Calculations on Ti4C2AsP (space group P-6m2) with r²SCAN yield an E above hull of 41 meV/atom, a cohesive energy Ec of 6.10 eV per atom, a total density of states (TDOS) at EF of 0.66 per eV per atom, a band-structure Sommerfeld coefficient γ_band of 12.48 mJ/(mol K²) and a mass density of 5.16 g/cm^3.
Calculations on CaIrIn5 (space group P4/mmm) with r²SCAN yield an E above hull of 0.0 meV/atom, a cohesive energy Ec of 3.44 eV per atom, a total density of states (TDOS) at EF of 0.32 per eV per atom, a band-structure Sommerfeld coefficient γ_band of 5.32 mJ/(mol K²), a mass density of 8.20 g/cm^3 and a spin-orbit-corrected formation energy per atom of -0.414 eV per atom.
With r²SCAN, we obtain for InZnMg3 (space group C2/m) an E above hull of 62 meV/atom, a cohesive energy Ec of 1.87 eV per atom, a total density of states (TDOS) at EF of 0.33 per eV per atom, a band-structure Sommerfeld coefficient γ_band of 3.90 mJ/(mol K²) and a mass density of 4.06 g/cm^3.
Calculations on Al3PtRh2 (space group P4/mmm) with r²SCAN yield an E above hull of 56 meV/atom, a cohesive energy Ec of 5.65 eV per atom, a total density of states (TDOS) at EF of 0.48 per eV per atom, a band-structure Sommerfeld coefficient γ_band of 6.72 mJ/(mol K²), a mass density of 9.79 g/cm^3 and a spin-orbit-corrected formation energy per atom of -1.079 eV per atom.
With r²SCAN, we obtain for SnAgCe (space group P63mc) an E above hull of 0.0 meV/atom, a cohesive energy Ec of 4.02 eV per atom, a total density of states (TDOS) at EF of 0.04 per eV per atom, a band-structure Sommerfeld coefficient γ_band of 0.27 mJ/(mol K²), a mass density of 7.84 g/cm^3 and a spin-orbit-corrected formation energy per atom of -0.651 eV per atom.
Calculations on NaAm3I8 (space group R-3m) with r²SCAN+rVV10 yield an E above hull of 0.0 meV/atom, a cohesive energy Ec of 3.27 eV per atom, a total density of states (TDOS) at EF of 0.79 per eV per atom, a band-structure Sommerfeld coefficient γ_band of 22.2 mJ/(mol K²), a mass density of 5.86 g/cm^3 and a spin-orbit-corrected formation energy per atom of -1.517 eV per atom.
With r²SCAN+rVV10, we obtain for Ba2Ni (space group C2/m) an E above hull of 39 meV/atom, a cohesive energy Ec of 3.08 eV per atom, a total density of states (TDOS) at EF of 0.80 per eV per atom, a band-structure Sommerfeld coefficient γ_band of 5.64 mJ/(mol K²) and a mass density of 4.25 g/cm^3.
Calculations on UNi4Sn (space group F-43m) with r²SCAN yield an E above hull of 31 meV/atom, a cohesive energy Ec of 4.78 eV per atom, a total density of states (TDOS) at EF of 0.89 per eV per atom, a band-structure Sommerfeld coefficient γ_band of 12.60 mJ/(mol K²), a mass density of 11.39 g/cm^3 and a spin-orbit-corrected formation energy per atom of -0.244 eV per atom.
With r²SCAN+rVV10, we obtain for SnZnKTe3 (space group P21/m) an E above hull of 69 meV/atom, a cohesive energy Ec of 2.85 eV per atom, a total density of states (TDOS) at EF of 0.30 per eV per atom, a band-structure Sommerfeld coefficient γ_band of 4.20 mJ/(mol K²), a mass density of 5.01 g/cm^3 and a spin-orbit-corrected formation energy per atom of -0.575 eV per atom.
With r²SCAN, we obtain for AuZn13 (space group C2/m) an E above hull of 47 meV/atom, a cohesive energy Ec of 1.62 eV per atom, a total density of states (TDOS) at EF of 0.21 per eV per atom, a band-structure Sommerfeld coefficient γ_band of 6.7 mJ/(mol K²), a mass density of 8.42 g/cm^3 and a spin-orbit-corrected formation energy per atom of -0.009 eV per atom.
With r²SCAN, we obtain for Al5AuNi4 (space group P4/mmm) an E above hull of 30 meV/atom, a cohesive energy Ec of 4.59 eV per atom, a total density of states (TDOS) at EF of 0.34 per eV per atom, a band-structure Sommerfeld coefficient γ_band of 7.9 mJ/(mol K²), a mass density of 7.47 g/cm^3 and a spin-orbit-corrected formation energy per atom of -0.597 eV per atom.
Calculations on CuNi3Y4 (space group Pmm2) with r²SCAN yield an E above hull of 3 meV/atom, a cohesive energy Ec of 4.63 eV per atom, a total density of states (TDOS) at EF of 0.71 per eV per atom, a band-structure Sommerfeld coefficient γ_band of 13.44 mJ/(mol K²) and a mass density of 6.06 g/cm^3.
Calculations on SnInAgMg (space group Cm) with r²SCAN yield an E above hull of 92 meV/atom, a cohesive energy Ec of 2.60 eV per atom, a total density of states (TDOS) at EF of 0.31 per eV per atom, a band-structure Sommerfeld coefficient γ_band of 2.96 mJ/(mol K²), a mass density of 6.31 g/cm^3 and a spin-orbit-corrected formation energy per atom of -0.044 eV per atom.
With r²SCAN, we obtain for Mg7Nd4Ge6 (space group C2/m) an E above hull of 0.0 meV/atom, a total density of states (TDOS) at EF of 0.42 per eV per atom, a band-structure Sommerfeld coefficient γ_band of 16.7 mJ/(mol K²) and a mass density of 5.05 g/cm^3.
Calculations on GaZnMn4C2 (space group P-6m2) with r²SCAN yield an E above hull of 15 meV/atom, a cohesive energy Ec of 4.19 eV per atom, a total density of states (TDOS) at EF of 0.28 per eV per atom, a band-structure Sommerfeld coefficient γ_band of 5.20 mJ/(mol K²) and a mass density of 6.89 g/cm^3.
With r²SCAN, we obtain for ZrSc2Y (space group C2/m) an E above hull of 62 meV/atom, a cohesive energy Ec of 4.41 eV per atom, a total density of states (TDOS) at EF of 1.06 per eV per atom, a band-structure Sommerfeld coefficient γ_band of 9.96 mJ/(mol K²) and a mass density of 4.21 g/cm^3.
With r²SCAN, we obtain for Rh3WTi4 (space group P4/mmm) an E above hull of 31 meV/atom, a cohesive energy Ec of 6.02 eV per atom, a total density of states (TDOS) at EF of 0.81 per eV per atom, a band-structure Sommerfeld coefficient γ_band of 15.28 mJ/(mol K²), a mass density of 9.45 g/cm^3 and a spin-orbit-corrected formation energy per atom of -0.635 eV per atom.
With r²SCAN, we obtain for PdNaH3 (space group Pm-3m) an E above hull of 0.0 meV/atom, a cohesive energy Ec of 2.74 eV per atom, a total density of states (TDOS) at EF of 0.12 per eV per atom, a band-structure Sommerfeld coefficient γ_band of 1.35 mJ/(mol K²) and a mass density of 4.80 g/cm^3.
Calculations on Hf2FeGa (space group P4/mmm) with r²SCAN yield an E above hull of 101 meV/atom, a cohesive energy Ec of 5.38 eV per atom, a total density of states (TDOS) at EF of 0.43 per eV per atom, a band-structure Sommerfeld coefficient γ_band of 4.04 mJ/(mol K²), a mass density of 11.72 g/cm^3 and a spin-orbit-corrected formation energy per atom of -0.331 eV per atom.
Calculations on VFePd4 (space group Pmmm) with r²SCAN yield an E above hull of 32 meV/atom, a cohesive energy Ec of 4.51 eV per atom, a total density of states (TDOS) at EF of 0.67 per eV per atom, a band-structure Sommerfeld coefficient γ_band of 9.48 mJ/(mol K²) and a mass density of 10.3 g/cm^3.
Calculations on Zn14AgZr (space group Amm2) with r²SCAN yield an E above hull of 93 meV/atom, a cohesive energy Ec of 1.86 eV per atom, a total density of states (TDOS) at EF of 0.23 per eV per atom, a band-structure Sommerfeld coefficient γ_band of 8.8 mJ/(mol K²) and a mass density of 7.57 g/cm^3.
Calculations on GaCoZr4 (space group P4/mcc) with r²SCAN yield an E above hull of 51 meV/atom, a cohesive energy Ec of 5.37 eV per atom, a total density of states (TDOS) at EF of 1.02 per eV per atom, a band-structure Sommerfeld coefficient γ_band of 14.40 mJ/(mol K²) and a mass density of 7.02 g/cm^3.
Calculations on 1T-ZrTe2 with r²SCAN+rVV10 yield an E above hull of 0.0 meV/atom, a cohesive energy Ec of 4.72 eV per atom, a total density of states (TDOS) at EF of 0.20 per eV per atom, a band-structure Sommerfeld coefficient γ_band of 1.41 mJ/(mol K²), a mass density of 6.20 g/cm^3 and a spin-orbit-corrected formation energy per atom of -1.053 eV per atom. When ZrTe2 (P-3m1) is measured, the cohesive energy is 4.58 eV per atom (heats of formation), the density is 6.38 g/cm³ and the formation enthalpy is -294.1 kJ/mol, or -1.016 eV/atom (powder, 298.15 K, fluorine combustion calorimetry).
With r²SCAN, we obtain for Al3PtCa2 (space group R-3m) an E above hull of 66 meV/atom, a cohesive energy Ec of 4.12 eV per atom, a total density of states (TDOS) at EF of 0.43 per eV per atom, a band-structure Sommerfeld coefficient γ_band of 6.06 mJ/(mol K²), a mass density of 5.00 g/cm^3 and a spin-orbit-corrected formation energy per atom of -0.672 eV per atom.
Calculations on Pt2Rh9Cr (space group P4/mmm) with r²SCAN yield an E above hull of 34 meV/atom, a cohesive energy Ec of 5.39 eV per atom, a total density of states (TDOS) at EF of 1.20 per eV per atom, a band-structure Sommerfeld coefficient γ_band of 33.8 mJ/(mol K²), a mass density of 13.61 g/cm^3 and a spin-orbit-corrected formation energy per atom of -0.074 eV per atom.
Calculations on In2La6O (space group Fm-3m) with r²SCAN yield an E above hull of 93 meV/atom, a cohesive energy Ec of 4.44 eV per atom, a total density of states (TDOS) at EF of 0.77 per eV per atom, a band-structure Sommerfeld coefficient γ_band of 16.29 mJ/(mol K²) and a mass density of 6.62 g/cm^3.
Calculations on CrGeTe3 (space group Cmc21) with r²SCAN+rVV10 yield an E above hull of 92 meV/atom, a cohesive energy Ec of 3.27 eV per atom, a total density of states (TDOS) at EF of 0.31 per eV per atom, a band-structure Sommerfeld coefficient γ_band of 3.65 mJ/(mol K²), a mass density of 6.15 g/cm^3 and a spin-orbit-corrected formation energy per atom of -0.205 eV per atom. As measured, CrGeTe3 (trigonal, R-3) has a density of 6.091 g/cm³ (293 K, calculated from X-ray cell).
Calculations on Ir2CrGe (space group I4/mmm) with r²SCAN yield an E above hull of 12 meV/atom, a cohesive energy Ec of 5.69 eV per atom, a total density of states (TDOS) at EF of 0.28 per eV per atom, a band-structure Sommerfeld coefficient γ_band of 2.68 mJ/(mol K²), a mass density of 15.27 g/cm^3 and a spin-orbit-corrected formation energy per atom of -0.263 eV per atom.
With r²SCAN, we obtain for SnHgCu2Se3S (space group Cm) an E above hull of 11 meV/atom, a cohesive energy Ec of 3.10 eV per atom, a total density of states (TDOS) at EF of 0.006 per eV per atom, a band-structure Sommerfeld coefficient γ_band of 0.120 mJ/(mol K²), a mass density of 6.24 g/cm^3 and a spin-orbit-corrected formation energy per atom of -0.346 eV per atom.
Calculations on RhCoSe4 (space group P2/m) with r²SCAN+rVV10 yield an E above hull of 74 meV/atom, a cohesive energy Ec of 3.97 eV per atom, a total density of states (TDOS) at EF of 0.67 per eV per atom, a band-structure Sommerfeld coefficient γ_band of 9.42 mJ/(mol K²) and a mass density of 7.14 g/cm^3.
With r²SCAN+rVV10, we obtain for TaRu2Te6 (space group C2/m) an E above hull of 125 meV/atom, a cohesive energy Ec of 4.38 eV per atom, a total density of states (TDOS) at EF of 0.59 per eV per atom, a band-structure Sommerfeld coefficient γ_band of 12.51 mJ/(mol K²), a mass density of 8.15 g/cm^3 and a spin-orbit-corrected formation energy per atom of -0.289 eV per atom.
Calculations on PdFeYGe2 (space group I-4m2) with r²SCAN yield an E above hull of 36 meV/atom, a cohesive energy Ec of 4.76 eV per atom, a total density of states (TDOS) at EF of 0.39 per eV per atom, a band-structure Sommerfeld coefficient γ_band of 4.55 mJ/(mol K²) and a mass density of 7.48 g/cm^3.